Formula	Symmetry	System	Functional	Remark	Result	lab value
Pb₂AlSnS₅	Cmc2₁, #36	-	r2SCAN	-	states at the Fermi level per eV per atom of its element (Pb 6s) 0.019; states at the Fermi level per eV per atom of its element (Pb 6p) 0.11; states at the Fermi level per eV per atom of its element (Al 3p) 0.031; states at the Fermi level per eV per atom of its element (Sn 5s) 0.75; states at the Fermi level per eV per atom of its element (Sn 5p) 0.054; states at the Fermi level per eV per atom of its element (S 3p) 0.24	-
C₃₀H₁₂O₄	P-1, #2	at 4 GPa	AK13	-	computed smallest direct gap 1.408 eV	C30H12O4 (P-1): optical gap = 2.2 eV (film, UV-vis absorption onset)
KCoVS₃	P2₁/m, #11	-	r2SCAN	-	states at the Fermi level per eV per atom of its element (Co 3d) 0.25; states at the Fermi level per eV per atom of its element (V 3d) 0.29; states at the Fermi level per eV per atom of its element (S 3p) 0.056	-
Rb2Hg2UI6	C2/m	-	r²SCAN+rVV10	-	volume 45.1 Å³ per atom	-
Ga₂TaSbO₈	Cmmm, #65	electron carriers	r²SCAN+SOC	-	Seebeck coefficient at 600 K (doping 1e+18 per cm³) -599 μV/K; Seebeck coefficient at 600 K (doping 1e+19 per cm³) -403 μV/K; Seebeck coefficient at 600 K (doping 1e+20 per cm³) -220 μV/K; Seebeck coefficient at 600 K (doping 1e+21 per cm³) -84 μV/K	-
TaAs2	C2/m	-	HSE06+SOC	-	undoped conductivity over relaxation time (300 K) 7.6 ×10¹⁸ per Ω m s; undoped conductivity over relaxation time (600 K) 14 ×10¹⁸ per Ω m s; undoped conductivity over relaxation time (900 K) 22 ×10¹⁸ per Ω m s	-
Rb₂AuHCl₆	I4/mmm, #139	-	r²SCAN+rVV10	-	nearest neighbours (H–Cl) 1.56 Å; nearest neighbours (Au–Cl) 2.30 Å; nearest neighbours (Rb–Cl) 3.53 Å	-
VNi₂Ru	P4/mmm, #123	-	r2SCAN	-	colour CIELAB (L*) 86; colour CIELAB (a*) 0.00; colour CIELAB (b*) 2; colour CIELAB (C*) 2	-
CoAl4B2O10	P21/c	(100) surface, ending in half a plane of Co over O	r²SCAN+U	-	moment within spheres of topmost atoms (Co) 2.42 μB	-
AlN (aluminium nitride)	Fm-3m, #225	+1.6% uniaxial strain along [111], other dimensions held	HSE06	-	computed smallest direct gap 6.968 eV	AlN (F-43m): smallest direct gap = 5.93 eV (film, spectroscopic ellipsometry)
(11-23)-oriented Sr₂Zr₇O₁₆ surface	R-3, #148	terminated by 2 O over 3 O, from the bulk band edges	HSE06	-	surface ionization energy 7.33 eV	-
Lu₆IrO₁₂	R-3, #148	-	r2SCAN	-	elastic constant (C15) 7.9 GPa	-
Magnéli phase V₅O₉	P-1, #2	-	r²SCAN+U	-	permittivity at 633 nm (ε1) 3.1; permittivity at 633 nm (ε2) 4.0	-
Fr5KBr6	C2/m	-	r²SCAN+rVV10	-	computed least direct gap 4.36 eV; computed band gap with spin-orbit coupling 4.12 eV; computed least direct gap with spin-orbit coupling 4.21 eV	-
ZnGaAlO₄	Imma, #74	magnesium-on-gallium substitution (Mg_Ga)	r²SCAN with HSE06 band edges	further charges may be stable	zero phonon line (electron capture at charge 0) 3.96 eV; relaxation energy (electron capture at charge 0) 1.05 eV; mean phonon energy (electron capture at charge 0) 67 meV; lower bound on the Huang Rhys factor (electron capture at charge 0) 15.7; classical barrier to nonradiative capture (electron capture at charge 0) 2.03 eV; emission peak if radiative (electron capture at charge 0) 2.91 eV	-
(100)-oriented Mn₄As₃ surface	C2/m, #12	terminated by half a layer of Mn over Mn and As	r2SCAN	-	work function 3.48 eV	-
MgHgSeS	R3m, #160	-	r²SCAN+SOC	The undoped crystal's own electrons and holes change the coefficient by 10 μV/K or more up to 10¹⁸ per cm³ at 900 K, and the second set's often at heavier doping and lower temperature too. Those values hang on the gap, and on giving electrons and holes the same relaxation time. r2SCAN usually makes a gap too narrow. HSE06 gives these bands a gap of 1.12 eV	undoped Seebeck coefficient (600 K) -431 μV/K; undoped Seebeck coefficient (900 K) -294 μV/K	-
Cu₂MgSiSe₂S₂	Fmm2, #42	-	r2SCAN	-	band centre from the valence band top (filled shells, S 3p) -4.24 eV	-
Na₂NiMn₂O₆	C2/m, #12	-	r²SCAN+U	-	net magnetic moment 0.36 μB per atom	-
LiPuI₃	P2₁/m, #11	-	r²SCAN+rVV10	-	volume 36.4 Å³ per atom	-
Na₂AcTcN₄	Pmn2₁, #31	-	r2SCAN	-	electrons per atom (filled shells, Ac 6d) 1.4; band centre from the valence band top (filled shells, Ac 6d) -2.32 eV; electrons per atom (filled shells, Ac 5f) 0.4; band centre from the valence band top (filled shells, Ac 5f) -1.77 eV; electrons per atom (filled shells, Tc 4d) 4.6; band centre from the valence band top (filled shells, Tc 4d) -4.04 eV	-
C₄H₄CaO₆ (anhydrous calcium tartrate)	C2/c, #15	oxygen vacancy defect (v_O), site 8f at 0.1 0.46 0.8	r²SCAN+rVV10 with HSE06 band edges	-	transition level above valence band (+2/0) 1.11 eV; transition level below conduction band (+2/0) 5.20 eV	-
Ni₂CuZn₃	P4/mmm, #123	-	r2SCAN	-	colour CIELAB (L*) 81; colour CIELAB (a*) 1; colour CIELAB (b*) 17; colour CIELAB (C*) 17	-
NiCo₅O₁₂	P-1, #2	at 600 K	r²SCAN+U+rVV10	-	frequency below which heat is carried in 100 nm grains (50%) 188 cm-1; frequency below which heat is carried in 100 nm grains (90%) 355 cm-1	-